Computed values

CoThBr6 (R-3) was studied in r²SCAN+U, where its site magnetic moment (max.) equals 2.69 μB, its volume magnetization μ0M equals 0.00 T and its energy by which FM order is favored over the best competing order equals -1 meV per magnetic atom. Within r²SCAN, lanthanum thorium iron antimonide (LaTh2FeSb6) (C2) is found to have a site magnetic moment (max.) of 2.74 μB and an energy by which FM order is favored over the best competing order of -128 meV per magnetic atom. RaMnO4B (P2_1/m) was studied in r²SCAN+U+rVV10 (remark: the magnetic order is undecided), where its site magnetic moment (max.) equals 3.35 μB, its volume magnetization μ0M equals 0.48 T and its energy by which FM order is favored over the best competing order equals 0.0 meV per magnetic atom. Within r²SCAN, vanadium iron arsenide (VFeAs2) (Pmn2_1) is found to have a site magnetic moment (max.) of 2.17 μB, a volume magnetization μ0M of 0.60 T, an abs(P(EF)) of 53 % and an energy by which FM order is favored over the best competing order of 20.5 meV per magnetic atom. Within GGA-PBE, CrH3 (Pm-3n) is found to have a site magnetic moment (max.) of 1.81 μB, a volume magnetization μ0M of 1.23 T, an abs(P(EF)) of 17 % and an energy by which FM order is favored over the best competing order of 118 meV per magnetic atom. cerium zinc arsenide (Ce2ZnAs4) (P-4m2) was studied in GGA-PBE, where its site magnetic moment (max.) equals 0.53 μB, its volume magnetization μ0M equals 0.00 T, its abs(P(EF)) equals 0.0 % and its energy by which FM order is favored over the best competing order equals -2 meV per magnetic atom. europium copper oxide (Eu2CuO4) (I4/mmm) was studied in r²SCAN, where its site magnetic moment (max.) equals 5.95 μB, its volume magnetization μ0M equals 0.00 T and its energy by which FM order is favored over the best competing order equals -17 meV per magnetic atom. aluminum chromium oxide (AlCrO3) (R3c) was studied in r²SCAN+U, where its site magnetic moment (max.) equals 2.47 μB, its volume magnetization μ0M equals 0.77 T and its energy by which FM order is favored over the best competing order equals 8 meV per magnetic atom. Within r²SCAN, LaInH (P4/mmm) is found to have a site magnetic moment (max.) of 0.13 μB, a volume magnetization μ0M of 0.10 T, an abs(P(EF)) of 7 % and an energy by which FM order is favored over the best competing order of 14.6 meV per magnetic atom. potassium ytterbium oxide (KYbO2) (R-3m) was studied in r²SCAN, where its site magnetic moment (max.) equals 0.91 μB, its volume magnetization μ0M equals 0.19 T and its energy by which FM order is favored over the best competing order equals 0.0 meV per magnetic atom. Experimentally, it has a saturation moment per atom of 0.3675 μB (powder, 0.54 K, pulsed-field magnetization). MnYPO (P4/nmm) was studied in r²SCAN+rVV10, where its site magnetic moment (max.) equals 3.54 μB, its volume magnetization μ0M equals 0.00 T and its energy by which FM order is favored over the best competing order equals -459 meV per magnetic atom. BaMnCoP2 (P4/nmm) was studied in r²SCAN, where its site magnetic moment (max.) equals 3.59 μB, its volume magnetization μ0M equals 0.00 T, its abs(P(EF)) equals 0.0 % and its energy by which FM order is favored over the best competing order equals -255 meV per magnetic atom. Within r²SCAN, the Ba-Mg-Mn-Bi compound BaMgMnBi2 (P3m1) is found to have a site magnetic moment (max.) of 4.45 μB, a volume magnetization μ0M of 0.00 T and an energy by which FM order is favored over the best competing order of -35 meV per magnetic atom. orthorhombic FeNdO3 was studied in r²SCAN+U (remark: 4f moments left out), where its site magnetic moment (max.) equals 3.93 μB, its volume magnetization μ0M equals 0.00 T and its energy by which FM order is favored over the best competing order equals -227 meV per magnetic atom. In experiments on it, the ordered moment is 4.57 μB (for Fe, 43 K, neutron powder diffraction) and the saturation magnetisation is 0.0062 T (orthorhombically distorted perovskite). cesium gadolinium gallium oxide (Cs2GdGaO4) (I-4) was studied in r²SCAN (remark: the magnetic order is undecided), where its site magnetic moment (max.) equals 6.80 μB, its volume magnetization μ0M equals 0.48 T and its energy by which FM order is favored over the best competing order equals 0.0 meV per magnetic atom. lithium europium iridium oxide (LiEu2IrO6) (P2_1/c) was studied in GGA-PBE, where its site magnetic moment (max.) equals 6.09 μB, its volume magnetization μ0M equals 0.96 T and its abs(P(EF)) equals 90 %. Within r²SCAN+U+rVV10, Mn3TeO6 (R-3) is found to have a site magnetic moment (max.) of 4.18 μB, a volume magnetization μ0M of 0.00 T and an energy by which FM order is favored over the best competing order of -17 meV per magnetic atom. BeV2O4 (P21/c) was studied in r²SCAN+U, where its site magnetic moment (max.) equals 1.58 μB, its volume magnetization μ0M equals 0.71 T and its energy by which FM order is favored over the best competing order equals 1 meV per magnetic atom. γ-FeLiO2 was studied in r²SCAN, where its site magnetic moment (max.) equals 3.84 μB, its volume magnetization μ0M equals 0.00 T and its energy by which FM order is favored over the best competing order equals -234.2 meV per magnetic atom. In experiments on FeLiO2 (I41/amd), the ordered moment is 4.5 μB (tetragonal, for Fe, 77 K). Within r²SCAN, Gd2OsO7 (Cc) is found to have a site magnetic moment (max.) of 6.82 μB, a volume magnetization μ0M of 0.00 T and an energy by which FM order is favored over the best competing order of -2 meV per magnetic atom. Gd2NBr2 (R-3m) was studied in r²SCAN+rVV10, where its site magnetic moment (max.) equals 7.02 μB, its volume magnetization μ0M equals 1.48 T, its abs(P(EF)) equals 24 % and its energy by which FM order is favored over the best competing order equals 0.0 meV per magnetic atom. Within r²SCAN, rubidium europium tantalum oxide (RbEuTa2O7) (P4/mmm) is found to have a site magnetic moment (max.) of 6.23 μB, a volume magnetization μ0M of 0.42 T and an abs(P(EF)) of 100 %. Within r²SCAN, the Fe-Pd compound Fe3Pd (P6_3/mmc) is found to have a site magnetic moment (max.) of 3.09 μB, a volume magnetization μ0M of 2.07 T, an abs(P(EF)) of 67 % and an energy by which FM order is favored over the best competing order of 62 meV per magnetic atom. CsFeCrF7 (P21) was studied in r²SCAN+rVV10 (remark: the magnetic order is undecided), where its site magnetic moment (max.) equals 3.96 μB, its volume magnetization μ0M equals 0.16 T and its energy by which FM order is favored over the best competing order equals -35 meV per magnetic atom.